Simulation summary

In experiments on Ba0.5Sr0.5TiO3 (alloy, Pm-3m), the optical gap is 3.96 eV (film). In experiments on BaSrTi2O6 (alloy, Pm-3m), the smallest direct gap is 3.96 eV (film, optical transmittance). DFT-HSE06 predicts that BaSrTi2O6 [R3m] has a theoretical least direct gap of 3.60 eV and a theoretical band gap with spin-orbit coupling of 3.59 eV.

r²SCAN+rVV10 gives C12H36Cl3CrO6S6 [#148] a theoretical least direct gap of 3.44 eV.

optB86b-vdW predicts that TiBr4 [Pa-3] has a theoretical least direct gap of 2.61 eV.

DFT-HSE06 gives TlBa2LaCu2O7 [Pmm2] a theoretical least direct gap of 2.62 eV.

Measurements on BiOF (P4/nmm) find a band gap of 3.4 eV. DFT-r2SCAN gives BiOF [#62] a theoretical least direct gap of 3.37 eV.

DFT-HSE06 predicts that C15H18Cl2O [#5] has a theoretical least direct gap of 5.21 eV and a theoretical band gap with spin-orbit coupling of 5.19 eV.

DFT-HSE06 predicts that TbAsO4 [#141] (remark: 4f levels left out) has a theoretical least direct gap of 6.08 eV.

DFT-HSE06 predicts that C5H12O4 [#82] has a theoretical least direct gap of 7.00 eV and a theoretical band gap with spin-orbit coupling of 6.93 eV.

DFT-HSE06 gives Y3InSe6 [#146] a theoretical least direct gap of 2.39 eV.

r²SCAN+rVV10 gives Cs4FeSe4 [#137] a theoretical least direct gap of 0.20 eV.

DFT-HSE06 predicts that RbUO3Br [P21/m] has a theoretical least direct gap of 3.57 eV, a theoretical band gap with spin-orbit coupling of 3.05 eV and a theoretical least direct gap with spin-orbit coupling of 3.05 eV.

DFT-HSE06 gives Al10Si2O19 [#6] a theoretical least direct gap of 5.80 eV.

DFT-HSE06 predicts that CrSiSe3 [#148] has a theoretical least direct gap of 2.37 eV.

r²SCAN+rVV10 gives HgCd2BeTe4 [#36] a theoretical least direct gap of 1.14 eV.

DFT-HSE06 gives LaAsS3 [#11] a theoretical least direct gap of 2.34 eV and a theoretical band gap with spin-orbit coupling of 2.34 eV.

DFT-HSE06 gives Mg2HgZnSe4 [#121] a theoretical least direct gap of 2.14 eV.

DFT-HSE06 predicts that RbK2MgBr5 [#71] has a theoretical least direct gap of 5.04 eV and a theoretical band gap with spin-orbit coupling of 4.98 eV.

DFT-HSE06 gives triclinic NdBO3 (remark: 4f levels left out) a theoretical least direct gap of 6.97 eV.

DFT-r2SCAN predicts that Tl4Cd3F10 [#139] has a theoretical least direct gap of 4.16 eV and a theoretical band gap with spin-orbit coupling of 3.99 eV.

Experimentally, AgGaS2 (I-42d) has a band gap of 2.65 eV. DFT-HSE06 gives tetragonal AgGaS2 a theoretical least direct gap of 2.25 eV.

DFT-HSE06 gives SrAu2O4 [I41/a] a theoretical least direct gap of 3.27 eV, a theoretical band gap with spin-orbit coupling of 3.14 eV and a theoretical least direct gap with spin-orbit coupling of 3.14 eV.

r²SCAN+U gives Ag2FeNpO6 [#12] a theoretical least direct gap of 0.94 eV and a theoretical band gap with spin-orbit coupling of 0.63 eV.

r²SCANh predicts that NaCuTiS3 [#62] has a theoretical least direct gap of 0.91 eV, a density of 3.48 g/cm³ and an energy above competing phases of -14 meV/atom.

DFT-HSE06 predicts that MgNi(OH)2Cl2 [P3m1] has a theoretical least direct gap of 5.02 eV.

DFT-HSE06 gives La3BeAlS7 [#173] a theoretical least direct gap of 3.27 eV and a theoretical band gap with spin-orbit coupling of 2.99 eV.

DFT-HSE06 predicts that CaMgZnAs2 [P3m1] has a theoretical least direct gap of 1.60 eV and a theoretical band gap with spin-orbit coupling of 1.50 eV.

DFT-HSE06 predicts that RbNp2Cl7 [Cmmm] has a theoretical least direct gap of 3.55 eV.

r²SCAN+U gives NaMgCrF6 [#163] a theoretical least direct gap of 4.28 eV.

DFT-HSE06 gives MgCoMnO4 [#10] a theoretical least direct gap of 3.02 eV.

Experimentally, Li2CdSnS4 (Pmn21) has a band gap of 3.26 eV (orthorhombic). DFT-HSE06 gives Li2CdSnS4 [Pmn21] a theoretical least direct gap of 3.06 eV.

Experimentally, BaCuSF (P4/nmm) has an optical gap of 3.2 eV (at about 300 K). r²SCAN-L predicts that BaCuSF [#129] has a theoretical least direct gap of 1.80 eV.

PBE0 gives BaTi5O11 [#14] a theoretical least direct gap of 5.13 eV.